Simulation summary

r2SCAN gives CuMoO4 (Cm) a bulk modulus of 60 GPa. As measured, CuMoO4 (γ, P-1) has a bulk modulus of 68 GPa (powder, third-order Birch-Murnaghan fit, B0' = 3.1, high-pressure XRD).
r2SCAN predicts that Chevrel MgMo6S8 has a bulk modulus of 74 GPa.
LAK predicts that cubic Laves phase NbCr2 has a bulk modulus of 112 GPa. Measurements on it find a bulk modulus of 229.4 GPa (experiment quoted from Chu et al. 1995).
r²SCAN+rVV10 gives C10H8N2S (P-1) a bulk modulus of 13 GPa.
PET-OMAD-S (machine-learned potential) gives Sn6Te4Se (C2) a bulk modulus of 35 GPa.
r2SCAN gives Y5ScAg4 (P4/mmm) a bulk modulus of 65 GPa.
r2SCAN gives BaSr6Mg (Amm2) a bulk modulus of 12 GPa.
r2SCAN gives FePd9Sn2 (P4/mmm) a bulk modulus of 172 GPa.
PET-OMAD-S (machine-learned potential) predicts that TiVRu2N2 (Imm2) (remark: doubtful: the cell is unstable against strain in DFT) has a bulk modulus of 242 GPa.
r2SCAN predicts that Pt2Ga2Bi (I4/mmm) has a bulk modulus of 122 GPa.
r²SCAN+rVV10 gives LiNO3 (P4332) a bulk modulus of 15 GPa. Measurements on LiNO3 (R-3c) find a bulk modulus of 40 GPa.
r²SCAN+rVV10 gives Pb6LaO7Br (Cmcm) a bulk modulus of 31 GPa.
r²SCAN+rVV10 predicts that Ti3TeS8 (R-3m) has a bulk modulus of 38 GPa.
r²SCAN+rVV10 predicts that In3BiSe (P21/m) has a bulk modulus of 28 GPa.
r²SCAN+U gives NiPt2F8 (C2/m) a bulk modulus of 63 GPa.
HSE06+D3(BJ) predicts that GeSSe (P21/c) has a bulk modulus of 18 GPa.